First-principles data

4H-germanium (+3% uniaxial strain along [0001]) was studied in SOGGA, where its calculated band gap equals 0.00 eV. Within DD-r2SCANH, Li<sub>2</sub>MgTiO<sub>4</sub> in I-4m2 is found to have a calculated band gap of 4.29 eV. Within r²SCAN, Sc8PtSn2 in C2/m is found to have a calculated band gap of 0.00 eV. strontium indate in Ama2 (+1.5% biaxial strain in the (001) plane) was studied in r²SCAN, where its calculated band gap equals 1.83 eV. Experimentally, unstrained SrIn2O4 (orthorhombic, Pnma) has a band gap of 3.67 eV (powder, diffuse reflectance).